{"formula": "C16H19OP", "sg": "Pc, #7", "xc": "HSE06", "theoretical band-gap energy [eV]": 5.0}
{"formula": "K2GeBr6", "sg": "I4/m, #87", "xc": "LAK", "theoretical band-gap energy [eV]": 1.5}
{"formula": "SrCu2O2", "sg": "I41/amd", "lab value": "optical gap = 3.3 eV (tetragonal, direct, approximate)", "xc": "B1WC", "theoretical band-gap energy [eV]": 3.1}
{"formula": "RbPuBr3", "sg": "Pnma, #62", "xc": "r2SCAN+U", "theoretical band-gap energy [eV]": 0.7}
{"formula": "SeO2", "sg": "P212121, #19", "case": "+2.4% shear strain between [100] and [001]", "xc": "B1WC", "theoretical band-gap energy [eV]": 4.7}
{"formula": "FePt6Cu", "sg": "P4/mmm", "xc": "r2SCAN+SOC", "theoretical band-gap energy [eV]": 0.0}
{"formula": "ZrGeO4", "sg": "R-3m", "case": "on the lattice of ZrHfO4", "xc": "PBEsol", "theoretical band-gap energy [eV]": 1.2}
{"formula": "AcCu2GeSi", "sg": "I4mm, #107", "xc": "r²SCAN", "theoretical band-gap energy [eV]": 0.0}
{"formula": "Sb4As2SeS2", "sg": "P1, #1", "case": "Cm order", "xc": "HSE06", "theoretical band-gap energy [eV]": 0.0}
{"formula": "MgInAl2", "sg": "P4mm, #99", "xc": "r²SCAN", "theoretical band-gap energy [eV]": 0.0}
{"formula": "CoVS2", "sg": "Pnma, #62", "xc": "r²SCAN", "theoretical band-gap energy [eV]": 0.0}
{"formula": "La2InGaO6", "sg": "P21/c, #14", "xc": "HSE06", "theoretical band-gap energy [eV]": 4.9}
{"formula": "Al4SiO8", "sg": "C2/m, #12", "lab value": "Al4SiO8 (mullite, Pbam): band gap = 7.7 eV (single crystal, 2:1-mullite)", "xc": "r²SCAN", "theoretical band-gap energy [eV]": 5.5}
{"formula": "SrMg2N2", "sg": "P-3m1, #164", "xc": "GW (G₀W₀@r2SCAN)", "theoretical band-gap energy [eV]": 3.4}
{"formula": "In3NPSb", "sg": "P3m1", "xc": "HSE06", "theoretical band-gap energy [eV]": 0.0}
{"formula": "KScSe2", "sg": "P4/mbm, #127", "xc": "HSE06", "theoretical band-gap energy [eV]": 1.8}
{"formula": "Na2AgPS4", "sg": "I-4", "xc": "LDA", "theoretical band-gap energy [eV]": 1.5}
{"formula": "ScInBiO2", "sg": "I4mm", "case": "-2.4% biaxial strain in the (001) plane", "xc": "HSE06", "theoretical band-gap energy [eV]": 0.0}
{"formula": "GaS", "sg": "R-3m, #166", "lab value": "GaS (3-layer polytype, R-3m): band gap = 2.55 eV (film, room-temperature photoluminescence)", "xc": "B3PW91", "theoretical band-gap energy [eV]": 3.0}
{"formula": "Li3ScBi2", "sg": "P-3m1, #164", "xc": "rev-vdW-DF2", "theoretical band-gap energy [eV]": 0.0}
{"formula": "La2RuCuC", "sg": "P4/mmm, #123", "xc": "HISS", "theoretical band-gap energy [eV]": 0.0}
{"formula": "BaCu2Ga2", "sg": "I4/mmm, #139", "xc": "r²SCAN", "theoretical band-gap energy [eV]": 0.0}
{"formula": "A-site-ordered perovskite SrCu3Sn4O12", "xc": "B3PW91", "theoretical band-gap energy [eV]": 3.2}
{"formula": "LiSc2Br6", "sg": "C2/c, #15", "xc": "HSE06", "theoretical band-gap energy [eV]": 1.4}
{"formula": "CsCuPu2S4", "sg": "Cmcm, #63", "xc": "r²SCAN", "theoretical band-gap energy [eV]": 0.1}
{"formula": "FrAgCu2Se2", "sg": "C2/m", "case": "+1% biaxial strain in the (010) plane", "xc": "DD-PBE0", "theoretical band-gap energy [eV]": 3.1}
{"formula": "CeCuSbH", "sg": "P3m1", "xc": "HSE06", "theoretical band-gap energy [eV]": 1.0}
{"formula": "RbNa2RhH6", "sg": "P-3m1, #164", "xc": "r²SCAN", "theoretical band-gap energy [eV]": 2.7}
{"formula": "NaPt2Se3", "sg": "P63mc, #186", "xc": "HSE06", "theoretical band-gap energy [eV]": 1.7}
{"formula": "coesite (SiO2)", "lab value": "SiO2 (amorphous, fused silica): band gap = 9.0 eV (298 K)", "xc": "GW (G₀W₀@r2SCAN)", "theoretical band-gap energy [eV]": 9.5}
{"formula": "La4Ir2Au5", "sg": "P2/m", "xc": "r²SCAN", "theoretical band-gap energy [eV]": 0.0}
{"formula": "Hg5SSeTe3", "sg": "R3m, #160", "case": "+0.8% biaxial strain in the (0001) plane", "xc": "PBEsol+D3", "theoretical band-gap energy [eV]": 0.0}